At the r2SCAN+rVV10 level, CdAl2SnSb4 [I-4] shows a bulk modulus of 51 GPa.
According to r2SCAN+rVV10, C3H10CdCl3N [Pnma] has a bulk modulus of 16 GPa.
According to r2SCAN+rVV10, ZnAl4As4Se [R3m] has a bulk modulus of 75 GPa.
At the r2SCAN+rVV10 level, AgTe2Se4 [P-1] shows a bulk modulus of 39 GPa.
At the r2SCAN level, Ba2LaPtO6 [Fm-3m] shows a bulk modulus of 135 GPa.
According to PBEsol, AuCu2Mg [F222] has a bulk modulus of 123 GPa.
According to r2SCAN+rVV10, ZnBeTe2 [I-42d] has a bulk modulus of 56 GPa.
According to r2SCAN+rVV10, Y2IrTe [R-3m] has a bulk modulus of 78 GPa.
According to PET-OMat-S (machine-learned potential), ZrTiNiSi3 [Amm2] has a bulk modulus of 128 GPa.
According to r2SCAN+rVV10, C5H5CoN5O3 [P-1] has a bulk modulus of 30 GPa.
According to PBEsol, NbNi4 [I4/m] has a bulk modulus of 231 GPa.
According to r2SCAN, Mg9In2Ga [P4/mmm] has a bulk modulus of 46 GPa.
At the r2SCAN+rVV10 level, LiHoS2 [R-3m] shows a bulk modulus of 55 GPa.
According to r2SCAN+U, ZnMn11O16 [C222] has a bulk modulus of 145 GPa.
According to PBEsol, Nb2Fe [I4/mmm] has a bulk modulus of 199 GPa.
At the r2SCAN+rVV10 level, ZrS2 [P63mc] shows a bulk modulus of 37 GPa. Experimentally, ZrS2 (P-3m1) has a bulk modulus of 32.7 GPa (powder, synchrotron XRD without pressure medium).
At the r2SCAN+rVV10 level, C2H10F10N2Np2 [C2/c] shows a bulk modulus of 59 GPa.
According to r2SCAN, TmY7Ac8O24 [P1] has a bulk modulus of 131 GPa.
According to r2SCAN+D3, Cs2CuCl4 [Pnma] has a bulk modulus of 16 GPa. In experiments on it, the bulk modulus is 15 GPa.
At the r2SCAN level, Fe3Ni [R-3m] shows a bulk modulus of 189 GPa.
According to r2SCAN, LiVRhTl [F-43m] has a bulk modulus of 138 GPa.
According to r2SCAN+rVV10, CsRbSiTe3 [C2/m] has a bulk modulus of 13 GPa.
According to r2SCAN, Sc4NiZnGa2 [R-3m] has a bulk modulus of 93 GPa.
At the r2SCAN level, Ag2AuGaF6 [C2/m] shows a bulk modulus of 56 GPa.